At the r2SCAN+rVV10 level, La8As3NSe4 in R-3m shows a plasma frequency of 3.07 eV, a rms Fermi velocity of 5.46 ×10⁵ m/s, a resistivity times mean free path of 29.8 ×10⁻¹⁶ Ω m², a lowest plasma frequency of 2.91 eV, a highest plasma frequency of 3.15 eV and a resistivity times mean free path along best axis of 28.5 ×10⁻¹⁶ Ω m².
At the r²SCAN level, CrLi3H2O2 in Cmmm shows a Neel temperature of 67 K, a mean field temperature of 230 K, a Curie Weiss temperature of -234 K, a magnon bandwidth of 39 meV, a fastest magnon speed of 16 km/s and a slowest magnon speed of 3.8 km/s.
According to r²SCAN, rutile GeO2 in P42/mnm has a lattice constant a of 4.414 Å, a lattice constant c of 2.878 Å, a density of 6.197 g/cm³, a mean distance to the nearest neighbour of 1.881 Å and a mean distance from Ge to its 6 nearest neighbours of 1.891 Å. When it is measured, a = 4.395, c = 2.852 Å (argutite (tetragonal)) and the density is 6.3 g/cm³ (tetragonal).
At the r2SCAN+rVV10 with HSE06 band edges level, the monolayer PdS2/Cr(110) interface (remark: the sheet didn't stay whole; this method failed a lab check: a barrier's change between two contacts, against spectra) shows an electron barrier of 1.46 eV and a hole barrier of 0.777 eV.
At the r²SCAN level, Sr2Ag3In in Cm shows an energy of formation of -0.34 eV per atom.
At the HSE06 level, 6H-CsNiF3 in P63/mmc shows a computed band gap of 5.89 eV.
According to r2SCAN+U, Na2Ba3Cr4F20 in P21/c has a magnetisation of 0.34 T.
According to r²SCAN, In3Rh4Y in R-3m has a mean Bader charge (Y) of 1.65 e, a mean Bader charge (Rh) of -0.82 e and a mean Bader charge (In) of 0.55 e.
According to r²SCAN, Pt8Y2As in Amm2 has an electrons per atom (filled shells, Y 4d) of 1.9, a band centre from the Fermi level (filled shells, Y 4d) of -3.24 eV, an electrons per atom (filled shells, Pt 5d) of 8.9, a band centre from the Fermi level (filled shells, Pt 5d) of -3.55 eV, an electrons per atom (filled shells, As 4s) of 1.6 and a band centre from the Fermi level (filled shells, As 4s) of -12.72 eV.
According to r²SCAN, IrIn3Na3O8 in R-3m has a mean electron mass of 1.80 electron masses.
According to r2SCAN+rVV10, F-43m ZnS(110) on Fd-3m Si(100), fit 4 has a shortest distance across of 2.17 Å.
At the r²SCAN level, Al2ZnRh4Y in P4/mmm shows an interband ε2 (0.5 eV) of 26, an interband ε2 (0.75 eV) of 25, an interband ε2 (1 eV) of 26, an interband ε2 (1.25 eV) of 26, an interband ε2 (1.5 eV) of 26 and an interband ε2 (2 eV) of 22.
At the r²SCAN level, an excess electron self-trapped as a small polaron in MoBaO4 in P21/m shows a trapping energy of 1.05 eV, a level below conduction band of 2.25 eV, a distortion energy of 1.20 eV and a hopping barrier of 0.36 eV.
At the r2SCAN+rVV10 level, SnHfS4 in P2/m shows a hole mass (normal to the ab plane) of 0.37 m_e, a hole mass (along b) of 3.2 m_e and a hole mass (along a) of 7.7 m_e.
At the r2SCAN+U level, Zn2Cr5(PO4)6 in P-1 shows a computed least direct gap of 0.78 eV.
According to HSE06, Ac2YCs3O6 in C2/m has a computed band gap of 3.82 eV.
At the r2SCAN+U level, tetragonal CoNa2P2O7 shows an electron density of states mass of 29 m_e, an effective density of conduction states at 300 K of 3.9e+21 per cm³, a distance to the next conduction band of its spin of 0.00 eV, a hole mass of 9.9 m_e, a hole density of states mass of 9.4 m_e and an effective density of valence states at 300 K of 7.2e+20 per cm³.
At the r²SCAN level, Al5W in P6322 shows a percent change of axes for 1 percent of volume (a) of 0.35 and a percent change of axes for 1 percent of volume (c) of 0.29.
According to HSE06, a (010)-oriented surface of Al2Si2O9H4 in Cc (SiO (out of AlSiO2H) termination above O, O, H, AlOH (out of AlSiO2H) and SiO2, from the bulk band edges) has a surface electron affinity of 2.06 eV.
At the r2SCAN+rVV10 level, amorphous Si41C27H32 (at.%, 2.045 g/cc) (remark: a learned potential made the glass; the alloy has partly unmixed) shows a harmonic heat capacity (500 K) of 1.18 J/(g K) and a harmonic heat capacity (600 K) of 1.27 J/(g K).
At the r²SCAN level, Au in Fm-3m (-3% uniaxial strain along [001]) shows a density of states within about 0.2 eV of the Fermi level of 0.270 states/eV per atom, a mean Fermi velocity of 14.31 10⁵ m/s, a Drude plasma energy (mean over directions) of 9.153 eV, a Drude plasma energy (in the basal plane) of 9.167 eV, a Drude plasma energy (along c) of 9.125 eV and a resistivity times mean free path, ρλ (mean over directions) of 8.490 10⁻¹⁶ Ω m². Experimentally, unstrained Au (Fm-3m) has a plasma energy of 9.03 eV (Drude fit by eye to infrared optical constants), a plasma energy of 9.02 eV (Drude fit to measurements, epsilon infinity taken as 1) and a plasma energy of 9.1 eV (Drude model parameter).
At the r2SCAN + SOC level, InTe2Se in P21/m (remark: The undoped crystal's own electrons and holes change the coefficient by 10 μV/K or more up to 10²¹ per cm³ at 300 K, up to 10²¹ at 600 K and up to 10²¹ at 900 K, and the second set's often at heavier doping and lower temperature too. Those values, of which some even have their sign reversed, hang on the overlap, and on giving electrons and holes the same relaxation time. r2SCAN can close a real gap) shows a undoped Seebeck coefficient (best conducting, 300 K) of 0 μV/K, a undoped Seebeck coefficient (best conducting, 600 K) of 0 μV/K, a undoped Seebeck coefficient (best conducting, 900 K) of 0 μV/K and a undoped Seebeck coefficient (second, 300 K) of 0 μV/K.
According to r²SCAN, BiGa2AlB4O12 in C2 has an elastic constant (C44) of 61.4 GPa, an elastic constant (C55) of 99.9 GPa, an elastic constant (C66) of 93.3 GPa, an elastic constant (C15) of -30.2 GPa, an elastic constant (C25) of -44.4 GPa and an elastic constant (C35) of -38.8 GPa.
At the r²SCAN level, Er2SrS4 in Pnma (at 600 K) shows a lattice thermal conductivity of 1.3 W/(m K), an isotopically pure lattice thermal conductivity of 1.4 W/(m K), a lattice thermal conductivity in 100 nm grains of 1.1 W/(m K), a lattice thermal diffusivity of 0.80 mm²/s, an isochoric heat capacity of 1.69 MJ/(m³ K) and a heat capacity weighted anharmonic linewidth percent of frequency of 4.5.
According to r²SCAN, RuTa3 in Cmcm has a volume of 16.7 Å³ per atom.
At the r2SCAN+U level, Co3ZnCa8Si8O28 in P-4 shows an energy of formation of -3.02 eV per atom.
At the r²SCAN level, Al2Ga2AgMg2 in C2/m shows an energy of formation of -0.01 eV per atom.
At the r2SCAN+U+rVV10 level, Fe2Cs3Cl8 in C2/m shows a volume of 32.0 Å³ per atom.
According to r2SCAN+U, ZnMnAs2O7 in P21/c has an energy of formation of -1.66 eV per atom.
According to r2SCAN shifted to the HSE06 gap, FeGdON in Pca21 has a refractive index at long wavelengths of 2.56, an electronic permittivity of 6.58, a refractive index at 589 nm of 2.82, a birefringence at long wavelengths of 0.304, a birefringence at 589 nm of 0.503 and a Abbe number of 5.8.
At the r2SCAN+rVV10 level, C10H12Cl2CuO6 in C2/c shows an elastic constant (C44) of 7.9 GPa, an elastic constant (C55) of 9.4 GPa, an elastic constant (C66) of 1.6 GPa, an elastic constant (C15) of -2.4 GPa, an elastic constant (C25) of 2.0 GPa and an elastic constant (C35) of 5.7 GPa.
According to r2SCAN+U shifted to the HSE06 gap, TiMnMg30O32 in P4/mmm has a refractive index at long wavelengths of 1.74, an electronic permittivity of 3.03, a refractive index at 589 nm of 1.76, a birefringence at long wavelengths of 0.004, a birefringence at 589 nm of 0.005 and an onset of direct absorption at 1 per μm of 2.90 eV.